First-principles data

According to DFT-PBEsol, CdTl [#123] has a density of states within about 0.4 eV of the Fermi level of 0.422 states/eV per atom, a shear modulus (Hill average) of 5.09 GPa, a Young's modulus (Hill average) of 14.64 GPa, a highest zone-centre vibration of the computed cell of 94.58 cm⁻¹, a Poisson's ratio (Hill average) of 0.439 and a longitudinal speed of sound in a polycrystal of 2.114 km/s.
At the DFT-PBEsol level, TiHfW₂O₈ [#51] (2:2 superlattice) shows a density of states within about 0.4 eV of the Fermi level of 0.545 states/eV per atom.
At the DFT-PBEsol level, Tl₆Sb₅Bi [#115] (remark: doubtful) shows a density of states within about 0.4 eV of the Fermi level of 0.230 states/eV per atom.
At the DFT-PBEsol level, NbTi₃C₄ [#221] shows a density of states within about 0.4 eV of the Fermi level of 0.248 states/eV per atom, a shear modulus (Hill average) of 203.5 GPa, a Young's modulus (Hill average) of 492.7 GPa, a highest zone-centre vibration of the computed cell of 634.1 cm⁻¹, a Poisson's ratio (Hill average) of 0.211 and a longitudinal speed of sound in a polycrystal of 9.790 km/s. As measured, Ti0.75Nb0.25C (alloy, Fm-3m) has a Young's modulus of 497 GPa (nanoindentation).
At the DFT (LDA) level, a neutral chlorine antisite on the germanium site in Zr₂Ge₂PCl [#99] (cell size N_atoms = 24) shows a density of states within about 0.4 eV of the Fermi level of 0.367 states/eV per atom.
At the DFT (LDA) level, PbLa₃Te₄ [#221] shows a density of states within about 0.4 eV of the Fermi level of 0.586 states/eV per atom.
At the optB88-vdW level, Li3Zn [Fm-3m] shows a density of states within about 0.4 eV of the Fermi level of 0.428 states/eV per atom.
At the DFT-PBEsol level, an arsenic atom occupying a silicon lattice site in hexagonal niobium disilicide (16.7% As doping) shows a density of states within about 0.4 eV of the Fermi level of 0.319 states/eV per atom.